r2SCAN meta-GGA predicts that Sc₃AlN (scandium aluminum nitride) (Cmmm, No. 65) has an electrons per atom (filled shells, Sc 3d) of 1.8, a band centre from the Fermi level (filled shells, Sc 3d) of -2.08 eV, an electrons per atom (filled shells, Al 3p) of 2.7, a band centre from the Fermi level (filled shells, Al 3p) of -2.06 eV, an electrons per atom (filled shells, N 2p) of 4.2 and a band centre from the Fermi level (filled shells, N 2p) of -4.42 eV. r2SCAN meta-GGA gives Ru2AgCu3 (Amm2) an energy of formation of 0.46 eV per atom. DFT-LDA predicts that the point defect La_Ti (15-fold site) in intermetallic Ti₅Sn₃ (P6₃/mcm, No. 193) (1 in 20) has a density of states within about 0.4 eV of the Fermi level of 0.983 states/eV per atom. r2SCAN+rVV10 predicts that P-4m2 InGaAs2(100) [zincblende (110)] on Fd-3m Ge(110) has a work of separation of 2.03 J/m², a shortest distance across of 2.44 Å and an interface dipole of -0.0671 eV. GFN1-xTB (tight binding) predicts that fluorite-type cobalt disilicide (Fm3̄m, No. 225) (+2% biaxial strain in the (110) plane) has an energy relative to the unstrained cell of 6.103 meV/atom and a mean in-plane stress, positive in tension of 3.230 GPa. a learned potential predicts that amorphous 39SiO₂–39SrO–22MgO (mol%) has a density of 3.484 g/cm³, a number density of 68.97 atoms/nm³ and a mean coordination of the cations of 5.318. r2SCAN meta-GGA predicts that Cu₂HgSe₂S (Cmc2₁, No. 36) has a net moment of 0.00 μB per atom. HSE06 hybrid DFT gives a (101̄0) surface slab of Hf₆Sb₂As (about 13 Å thick (on the ordered crystal's own axes)) a work function of 4.01 eV. r2SCAN+U gives barium manganese niobate (Ba₃MnNb₂O₉) (P3̄m1, No. 164) (at 600 K) a median free path (heat carriers) of 4.6 nm, a median speed (heat carriers) of 2.7 km/s and a median lifetime (heat carriers) of 2.0 ps. r2SCAN meta-GGA predicts that IrAsTe (P2₁3, No. 198) (at 300 K) has a median free path (heat carriers) of 130 nm, a median speed (heat carriers) of 2.7 km/s and a median lifetime (heat carriers) of 39 ps. r2SCAN meta-GGA predicts that Ir₂B₃ (iridium boride) (P6₃/mmc, No. 194) has a unscreened plasma energy of free electrons of 4.69 eV, a least unscreened plasma energy over polarisations of 2.13 eV, a plasmonic quality −ε1/ε2 at 633 nm of 0.02, a sunlight absorbed by an opaque piece of 42 % and a width of hyperbolic range of 0.00 eV. r2SCAN with HSE06 band edges gives the point defect F_S in SrGaAlS₄ (strontium gallium aluminum sulfide) (P4/nbm, No. 125) (in the growth that favours it most) a formation energy with Fermi level in mid gap of 0.79 eV. r2SCAN meta-GGA gives intermetallic Sc₃Pd₁₂In (P4/mmm, No. 123) a nearest neighbours (Sc–Pd) of 2.80 Å, a nearest neighbours (Pd–In) of 2.81 Å and a nearest neighbours (Pd–Pd) of 2.81 Å. r2SCAN meta-GGA gives intermetallic ScCu₃Ga₂ (P6₃/mmc, No. 194) an electrons per atom (filled shells, Ga 4p) of 2.6 and a band centre from the Fermi level (filled shells, Ga 4p) of -3.51 eV. r2SCAN+rVV10 gives Pmmn Cu₃Sn(100) grown on I4̄2d AgInSe₂(101) (remark: this method failed a lab check: work of separation) a work of separation of 1.09 J/m². r2SCAN+U+rVV10 predicts that RbNaFeCl₄ (rubidium sodium iron chloride) (P2₁, No. 4) has an electron mass (along a) of 18 m_e and an electron mass (along b) of 24 m_e. r2SCAN+rVV10 gives AuIn3P2Te2 (P-4m2) a bulk modulus of 57 GPa. r2SCAN+U predicts that MgMoF₆ (magnesium molybdenum fluoride) (P3̄1c, No. 163) has a gap slope with pressure of -1.4 meV/GPa, a computed gap slope with log volume of 0.05 eV, a computed least direct gap slope with log volume of -0.12 eV, a log moment slope with log volume of 0.01 and a hydrostatic bulk modulus of 36.1 GPa. r2SCAN+rVV10 predicts that CoAl(110) in contact with HfO₂(111) (baddeleyite structure) has a spacing of 1.55 Å. MACE-MPA-0 (machine-learned potential) gives W (Pm-3n) a lowest optical phonon at the zone centre (negative if imaginary) of 71.03 cm⁻¹. r2SCAN meta-GGA gives intermetallic MgNb₂Ni₉ (P4/mmm, No. 123) an electrons per atom (filled shells, Nb 4d) of 4.4, a band centre from the Fermi level (filled shells, Nb 4d) of -4.02 eV, an electrons per atom (filled shells, Ni 3d) of 8.9 and a band centre from the Fermi level (filled shells, Ni 3d) of -2.59 eV. r2SCAN meta-GGA predicts that intermetallic LaZn₂ (P6/mmm, No. 191) has an energy of formation of -0.37 eV per atom. Experiment gives LaZn2 (Imma) a formation enthalpy of -101 kJ/mol (at 298 K, by solution calorimetry in tin). HSE06 hybrid DFT predicts that La₂Be₂SiO₇ (P4̄2₁m, No. 113) has a computed least direct gap of 6.57 eV and a computed band gap with spin-orbit coupling of 6.56 eV. r2SCAN meta-GGA predicts that intermetallic Ti₂Nb₂Co (I4/mmm, No. 139) has a colour CIELAB (L*) of 82, a colour CIELAB (a*) of 3, a colour CIELAB (b*) of 3 and a colour CIELAB (C*) of 4. GLLB-SC predicts that delafossite silver indium oxide (R3̄m, No. 166) (on the r2SCAN structure) has a computed band gap of 1.35 eV. In experiments on it, the band gap is 2.05 eV (3-layer polytype, powder, diffuse reflectance). r2SCAN+U gives magnesium orthovanadate (Mg₃V₂O₈) (Cmce, No. 64) a computed band gap of 3.74 eV. In the lab, it shows an optical gap of 3.85 eV (fundamental absorption boundary, optical absorption). r2SCAN meta-GGA predicts that intermetallic Y₄Cu₃Ga (R3̄m, No. 166) has an electrons per atom (filled shells, Y 4d) of 2.2, a band centre from the Fermi level (filled shells, Y 4d) of -2.05 eV, an electrons per atom (filled shells, Cu 3d) of 9.7, a band centre from the Fermi level (filled shells, Cu 3d) of -3.15 eV, an electrons per atom (filled shells, Ga 4s) of 1.2 and a band centre from the Fermi level (filled shells, Ga 4s) of -6.46 eV. r2SCAN meta-GGA gives intermetallic LaPt₄In₄ (P6₃/mmc, No. 194) a permittivity at 633 nm (ε1) of -4.5 and a permittivity at 633 nm (ε2) of 13. MS-PBEl gives KCo₂Se₂ (potassium cobalt selenide) (I4/mmm, No. 139) (remark: doubtful: it relaxed to a cell whose proportions differ from the given one's by over 8%) a density of states within about 0.2 eV of the Fermi level of 0.382 states/eV per atom, a spin polarisation near the Fermi level of 0.52 % and a largest spin moment on one atom of 2.129 μB. Measurements on it find an ordered moment of 0.6 μB (for Co, give or take 0.1, at 3.5 K, by neutron diffraction, on a powder). r2SCAN shifted to the HSE06 gap predicts that Ca₃Nd₂PuN₆ (calcium neodymium plutonium nitride) (C2/m, No. 12) has a refractive index at 589 nm (along b) of 2.89, a refractive index at 589 nm (nearly perpendicular to the ab plane) of 2.89 and a refractive index at 589 nm (at 4° from a) of 3.22. r2SCAN meta-GGA predicts that intermetallic V₃W₂Cr (Cmmm, No. 65) has a plasma frequency of 5.33 eV, a rms Fermi velocity of 4.39 ×10⁵ m/s, a resistivity times mean free path of 8.44 ×10⁻¹⁶ Ω m², a lowest plasma frequency of 3.85 eV, a highest plasma frequency of 6.50 eV and a resistivity times mean free path along best axis of 5.63 ×10⁻¹⁶ Ω m². r2SCAN meta-GGA gives kesterite CZGS (at 300 K) a median free path (heat carriers) of 160 nm, a median speed (heat carriers) of 2.7 km/s and a median lifetime (heat carriers) of 50 ps.